Calculated properties

Q: What does GGA-PBEsol give for LiHgN (F-43m)?
A: The energy of formation is 0.27 eV/atom.

Task: estimate the a learned potential, quasi-harmonic to first order, on a structure that the potential relaxed and DFT didn't result for La2Hg2Cd12Zn3 (R-3m).
Answer: mean linear thermal expansion at 300 K by a learned potential 21.3 10⁻⁶/K, mean Grüneisen parameter at 300 K by a learned potential 2.35, thermal pressure coefficient at 300 K by a learned potential 4.52 MPa/K, thermal expansion along a at 300 K by a learned potential 22.4 10⁻⁶/K, thermal expansion along b at 300 K by a learned potential 22.4 10⁻⁶/K and thermal expansion along c at 300 K by a learned potential 18.9 10⁻⁶/K

Task: estimate the r²SCAN with the coupling to phonons result for MoSi2-type HfPd2.
Answer: Sommerfeld coefficient γ in r2SCAN 5.52 mJ/(mol K²)

Task: estimate the GGA-PBE result for BaLa3Sn2 (P4/nmm).
Answer: volume 37.2 Å³/atom

Q: What does r²SCAN give for Th3C2As (P-3m1)?
A: The energy of formation is -0.82 eV/atom.

Q: What does MACE-MPA-0 (machine-learned potential) give for rock-salt SrSe (Fm-3m) (-0.8% uniaxial strain along [110])?
A: The volume is 31.1 Å³/atom.
Experiment gives unstrained SrSe (Fm-3m) a volume of 30.23 Å³/atom (diffraction).

Task: estimate the GGA-PBE result for Li5Cu2O7(O2)3 (P1).
Answer: net moment 0.05 μB/atom

Q: What does GGA-PBE give for ScGaN2 (R3m) (at the lattice parameters of ScInN2)?
A: The hole mass (harmonic mean over directions) is 0.800 m_e.

Task: estimate the r²SCAN result for HfGeTe3Se (P21/m).
Answer: density 6.28 g/cm³, energy above competing phases 40 meV/atom and cohesive energy 3.89 eV/atom

Task: estimate the r²SCAN+U result for Mn(BF4)F (C2/c).
Answer: density 2.72 g/cm³

Task: estimate the r²SCAN result for ScZr2TcGe2 (Immm).
Answer: volume 18.2 Å³/atom

Task: estimate the GGA-PBEsol result for ZnCdTe2 (P-4m2).
Answer: mean electron mass 0.07 m_e

Q: What does r²SCAN give for RbCuO (I4/mmm)?
A: The net moment is 0.00 μB/atom.

Task: estimate the PBEsol+DMFT at 600 K result for rutile-type FeF2 (double counting: following, kelvin: 600).
Answer: magnetic ions' share of the states at the poorer edge of the gap by DMFT, taken as 0 if there is no gap or a wide band sets it 0.0 %

Task: estimate the GGA-PBEsol result for AlIn3N4 (P-43m).
Answer: Poisson's ratio (Hill average) 0.312, Vickers hardness (empirical estimate) 9.756 GPa, longitudinal speed of sound in a polycrystal 6.126 km/s, transverse speed of sound in a polycrystal 3.203 km/s and elastic Debye temperature 441.7 K

Task: estimate the HSE result for CsTlO2 (C2/c).
Answer: computed least direct gap 2.19 eV

Task: estimate the r²SCAN result for Ba5PdHgPb (Fmmm).
Answer: density 6.15 g/cm³ and cohesive energy 2.75 eV/atom

Task: estimate the HSE result for cubic SiAs2.
Answer: computed band gap 0.00 eV

Task: estimate the GGA-PBE result for La4N2Se3 (C2/c).
Answer: density 5.90 g/cm³, energy above competing phases -66 meV/atom and cohesive energy 5.78 eV/atom

Q: What does r²SCAN give for YNi2B2C (I4/mmm)?
A: The width of the hyperbolic range of photon energy is 0.00 eV, the chroma C* is 4, the lightness L* is 76, the redness a* is 4, the yellowness b* is -2 and the least plasma energy over polarisations is 4.34 eV.

Q: What does GGA-PBEsol give for CaZn2O3 (I4/mmm)?
A: The mean electron mass is 0.21 m_e.

Task: estimate the revPBE result for CdTiH3F3 (Pmmm) (+2.4% axial strain along [010] at fixed cross-section).
Answer: computed band gap 0.00 eV

Q: What does GGA-PBEsol give for MgZnTe2 (P3m1)?
A: The density is 4.673 g/cm³, the mean distance to the nearest neighbour is 2.672 Å, the lattice constant a is 4.401 Å, the lattice constant c is 7.305 Å and the mean distance from the Te site to its 4 nearest neighbours is 2.711 Å.

Task: estimate the r²SCAN result for NaLiCdSe2 (P3m1).
Answer: computed band gap 1.66 eV